Measurements on FeGe (P213) find a Sommerfeld coefficient of 10.6 mJ/(mol K²) (at low temperatures, from the heat capacity, on single crystals). According to PBEsol+DMFT, hexagonal FeGe (space group P6/mmm) (+2.4% uniaxial strain along [11-20]) has a γel of 35.64 mJ/(mol K²).

At the r²SCAN level, BaMgSn3 (space group I4mm) shows an energy above hull (E_hull) of 73 meV atom⁻¹, a crystal binding energy relative to isolated atoms of 3.13 eV per atom, a total DOS at the Fermi energy of 0.38 per eV per atom, a bare Sommerfeld coefficient of 4.50 mJ/(mol K²), a calculated density of 5.53 g/cm3 and a ΔHf (incl. SOC) of -0.427 eV per atom.

According to PBEsol+DMFT, the La₄CoBi₂(100) surface (space group I4/mmm, No. 139) (film thickness 7.4 Å) has a γel of 24.388 mJ/(mol K²).

According to PBEsol+DMFT, VWTa₂C₄ (space group R-3m, No. 166) has a γel of 7.248 mJ/(mol K²).

At the r²SCAN level, V₆MoGe₂ (space group C2/m, No. 12) shows an energy above hull (E_hull) of 97 meV atom⁻¹, a crystal binding energy relative to isolated atoms of 4.86 eV per atom, a total DOS at the Fermi energy of 0.83 per eV per atom, a bare Sommerfeld coefficient of 17.73 mJ/(mol K²) and a calculated density of 7.39 g/cm3.

According to r²SCAN, TiRh₂Cu (space group Pmmn, No. 59) has an energy above hull (E_hull) of 23 meV atom⁻¹, a crystal binding energy relative to isolated atoms of 5.43 eV per atom, a total DOS at the Fermi energy of 0.78 per eV per atom, a bare Sommerfeld coefficient of 7.32 mJ/(mol K²) and a calculated density of 9.72 g/cm3.

According to r²SCAN, Ti₂Pd₂InSb (space group I-42d, No. 122) has a heat capacity Cv at 50 K of 39.0 J/(mol K), a heat capacity Cv at 100 K of 94.2 J/(mol K), a heat capacity Cv at 200 K of 131.4 J/(mol K), a heat capacity Cv at 298 K of 141.0 J/(mol K), a heat capacity Cv at 600 K of 147.6 J/(mol K) and a heat capacity Cv at 1000 K of 148.8 J/(mol K).

According to PBEsol+DMFT, a film with its surfaces parallel to the (11-20) planes of CuO₂Br (slab thickness of about 9 Å, indexed in the ordered cell, Cu atoms nearest the surface replaced with Ag) has a γel of 12.080 mJ/(mol K²).

According to r²SCAN, TaW₄Ge₂Si₈ (space group I4/mmm, No. 139) has an energy above hull (E_hull) of 55 meV atom⁻¹, a crystal binding energy relative to isolated atoms of 5.91 eV per atom, a total DOS at the Fermi energy of 0.15 per eV per atom, a bare Sommerfeld coefficient of 5.2 mJ/(mol K²), a calculated density of 10.23 g/cm3 and a ΔHf (incl. SOC) of -0.231 eV per atom.

Measurements on YF3 (Pnma) find a standard entropy of 88.72 J/(mol K) (298.15 K, calorimetric value). According to r²SCAN, orthorhombic yttrium fluoride (YF3) (space group Pnma, No. 62) has a 50 K vibrational entropy of 3.6 J/(mol K), a 100 K vibrational entropy of 19.2 J/(mol K), a 200 K vibrational entropy of 57.6 J/(mol K), a 298 K vibrational entropy of 89.2 J/(mol K), a 600 K vibrational entropy of 153.2 J/(mol K) and a 1000 K vibrational entropy of 202.8 J/(mol K).

According to PBEsol+DMFT, Co₆Ga₅Al (space group Cmmm, No. 65) has a γel of 21.24 mJ/(mol K²).

At the PBEsol+DMFT level, WMoIrPt (space group Pmmm, No. 47) shows a γel of 5.908 mJ/(mol K²).

At the r²SCAN level, CeReH₉ (space group P6₃/mmc, No. 194) shows an energy above hull (E_hull) of 0.0 meV atom⁻¹, a crystal binding energy relative to isolated atoms of 3.21 eV per atom, a total DOS at the Fermi energy of 0.20 per eV per atom, a bare Sommerfeld coefficient of 5.3 mJ/(mol K²), a calculated density of 5.95 g/cm3 and a ΔHf (incl. SOC) of -0.242 eV per atom.

According to r²SCAN, Pd₁₃Ag₃ (space group Amm2, No. 38) has an energy above hull (E_hull) of 15 meV atom⁻¹, a crystal binding energy relative to isolated atoms of 3.88 eV per atom, a total DOS at the Fermi energy of 1.21 per eV per atom, a bare Sommerfeld coefficient of 45.4 mJ/(mol K²) and a calculated density of 11.55 g/cm3.

According to r²SCAN, Ru₂TiGe (space group P4/mmm, No. 123) has an energy above hull (E_hull) of 85 meV atom⁻¹, a crystal binding energy relative to isolated atoms of 5.97 eV per atom, a total DOS at the Fermi energy of 0.04 per eV per atom, a bare Sommerfeld coefficient of 0.40 mJ/(mol K²) and a calculated density of 9.71 g/cm3.

According to r²SCAN, Ti2VMo3 (space group Cmmm) has an energy above hull (E_hull) of 83 meV atom⁻¹, a crystal binding energy relative to isolated atoms of 5.20 eV per atom, a total DOS at the Fermi energy of 1.45 per eV per atom, a bare Sommerfeld coefficient of 20.58 mJ/(mol K²) and a calculated density of 7.90 g/cm3.

At the r²SCAN level, doubly substituted Cu₉In₄ (Cu → Pd at 11 of 36 Cu sites, In → Bi at 8 of 16 In sites) (remark: it fails the test of stability) shows a ΔV/V on formation from the elements of -11.1 %, a heat of formation (ΔH_form) of -0.0937 eV/atom and a signed distance to the convex hull of competing phases (negative if stable) of 0.12 eV/atom.

At the r²SCAN level, Hf₂Ir₅Si₃ (space group Cmc2₁, No. 36) shows an energy above hull (E_hull) of 72 meV atom⁻¹, a crystal binding energy relative to isolated atoms of 7.15 eV per atom, a total DOS at the Fermi energy of 0.31 per eV per atom, a bare Sommerfeld coefficient of 7.4 mJ/(mol K²), a calculated density of 15.57 g/cm3 and a ΔHf (incl. SOC) of -0.903 eV per atom.

According to PET-OMAD-S (machine-learned potential), ZrSn₂SiO₈ (space group Cmm2, No. 35) has a softest optical mode frequency at q = 0 (negative if unstable) of 102.9 cm^-1, a mean linear thermal expansivity at 300 K of 4.147 ppm/°C, a macroscopic Grüneisen parameter at 300 K of 0.951, a Cp at 300 K of 219.4 J/(mol K) and an entropy S at T = 298.15 K of 198.5 J/(mol K).

At the r²SCAN level, FrCs₈ (space group I4/mmm, No. 139) shows an energy above hull (E_hull) of 0.0 meV atom⁻¹, a total DOS at the Fermi energy of 1.29 per eV per atom, a bare Sommerfeld coefficient of 27.27 mJ/(mol K²), a calculated density of 1.93 g/cm3 and a ΔHf (incl. SOC) of -0.003 eV per atom.

At the r²SCAN level, Sm₂ZrS₅ (space group Pnma, No. 62) shows a 50 K vibrational entropy of 20.0 J/(mol K), a 100 K vibrational entropy of 71.2 J/(mol K), a 200 K vibrational entropy of 167.2 J/(mol K), a 298 K vibrational entropy of 236.8 J/(mol K), a 600 K vibrational entropy of 370.4 J/(mol K) and a 1000 K vibrational entropy of 470.4 J/(mol K).

According to r2SCAN+rVV10, Hg₃Te₂S (space group Cmc2₁, No. 36) has a heat capacity Cv at 50 K of 84.0 J/(mol K), a heat capacity Cv at 100 K of 119.4 J/(mol K), a heat capacity Cv at 200 K of 139.8 J/(mol K), a heat capacity Cv at 298 K of 145.2 J/(mol K), a heat capacity Cv at 600 K of 148.2 J/(mol K) and a heat capacity Cv at 1000 K of 149.4 J/(mol K).

At the PBEsol+DMFT level, TaVFe₄Ga₂ (space group I4/mmm, No. 139) shows a γel of 6.240 mJ/(mol K²).

At the r2SCAN+rVV10 level, Eu3Si2As4 (space group P21/c) shows an energy above hull (E_hull) of 0.0 meV atom⁻¹, a crystal binding energy relative to isolated atoms of 4.25 eV per atom, a total DOS at the Fermi energy of 0.35 per eV per atom, a bare Sommerfeld coefficient of 7.47 mJ/(mol K²) and a calculated density of 6.10 g/cm3.

At the GGA-PBEsol level, thortveitite-type indium disilicate (In2Si2O7) shows a mean linear thermal expansivity at 300 K of 2.201 ppm/°C, a macroscopic Grüneisen parameter at 300 K of 0.444, a Cp at 300 K of 189.5 J/(mol K) and an entropy S at T = 298.15 K of 189.5 J/(mol K).

According to r²SCAN, spinel CdRh₂O₄ has a heat capacity Cv at 50 K of 18.9 J/(mol K), a heat capacity Cv at 100 K of 48.3 J/(mol K), a heat capacity Cv at 200 K of 99.4 J/(mol K), a heat capacity Cv at 298 K of 130.2 J/(mol K), a heat capacity Cv at 600 K of 161.0 J/(mol K) and a heat capacity Cv at 1000 K of 169.4 J/(mol K).

According to r²SCAN, Ti₈ZnC₄ (space group C2/m, No. 12) has an energy above hull (E_hull) of 44 meV atom⁻¹, a crystal binding energy relative to isolated atoms of 6.03 eV per atom, a total DOS at the Fermi energy of 0.57 per eV per atom, a bare Sommerfeld coefficient of 17.4 mJ/(mol K²) and a calculated density of 4.75 g/cm3.

At the r2SCAN+U level, In₂Nb₆VCl₁₈ (space group R-3, No. 148) shows a heat capacity Cv at 50 K of 176 J/(mol K), a heat capacity Cv at 100 K of 386 J/(mol K), a heat capacity Cv at 200 K of 567 J/(mol K), a heat capacity Cv at 298 K of 621 J/(mol K), a heat capacity Cv at 600 K of 659 J/(mol K) and a heat capacity Cv at 1000 K of 670 J/(mol K).

At the r²SCAN level, Pd₅AgP (space group P4/mmm, No. 123) shows a heat capacity Cp at 300 K of 172.9 J/(mol K), a mass-specific heat capacity at 300 K of 0.258 kJ/(kg K) and an electronic contribution to the heat capacity of 2.1 J/(mol K).

At the GGA-PBEsol level, Pb₃S₂Se (space group P-3m1, No. 164) shows an entropy S at T = 298.15 K of 278.94 J/(mol K).

According to PBEsol+DMFT, Co₅Cu₃ (space group R-3m, No. 166) has a γel of 173.84 mJ/(mol K²).

At the r2SCAN+rVV10 level, non-crystalline Sb₅₉Se₄₁ (remark: a learned potential made the glass) shows a S_vib at T = 300 K of 5.59 k_B per atom and a zero point energy EZP of 20.3 meV atom⁻¹.